Ag2RuSc8 in C2/m, No. 12 by r2SCAN -> electronic DOS at the Fermi energy 0.36 per eV per atom
Ba2AuP in Fm-3m by SOGGA11 (remark: without LO-TO splitting) -> highest-frequency Γ mode without LO–TO splitting 110 1/cm
Ge3U in Pm-3m, No. 221 by HSE06 -> density of states N(E) averaged over approximately EF ± 0.2 eV 0.642 states/eV per atom, average Fermi velocity 4.540 10⁵ m/s, C11 104.6 GPa, C12 126.2 GPa, C44 -5.64 GPa
spinel ZnGa2O4 in Fd-3m, Ge on Ga's site by a hydrogen-like model (on r2SCAN's band mass) (remark: a hydrogen-like estimate) -> depth of the donor charge transition level from the CBM 0.03 eV, distance of the deepest charge transition level from the closer band edge 0.03 eV
MnNi5 in P-62m by r2SCAN -> electronic DOS at the Fermi energy 0.93 per eV per atom
CuMnS4Sn in Imma, No. 74, absolute temperature 300 K by r2SCAN -> median free path of the heat carriers 91 nm, median group velocity of heat-carrying phonons 2.9 km/s, median relaxation time τ of the heat carriers 28 ps
Ni2ZrSn in Fm-3m by HSE06+D3 -> Debye temperature TD 380 K; vs measured: Debye temperature 318 K (calorimetric, low-temperature specific heat)
ZnGeO3 (0001)/CsO (010) interface by r2SCAN+rVV10 with HSE06 band edges -> ΔEv (ZnGeO3 relative to CsO) -2.96 eV, ΔEc (ZnGeO3 relative to CsO) -1.72 eV
Al4CeGa2Ir in P4/mmm, No. 123 by HSE06 -> mean atomic volume 18.2 Å³ per atom
Ga2LaRu in Pnma, No. 62 by r2SCAN -> real relative permittivity (n² − k²) at 633 nm 8.7, ε″(633 nm) 23
BaH9Os in P6_3/mmc, No. 194 by r2SCAN -> enthalpy of formation -0.20 eV/atom
Au3KS2 in P-3m1, No. 164 by r2SCAN+rVV10 -> electron effective mass for density of states calculations 0.71 m₀, CB effective density of states at room temperature 1.5e+19 per cm³, energy difference between the first and second conduction bands 1.05 eV, effective mass of a hole (m*h) 0.46 m₀, hole density-of-states effective mass 0.93 m₀, effective valence band density of states (300 K) 2.2e+19 per cm³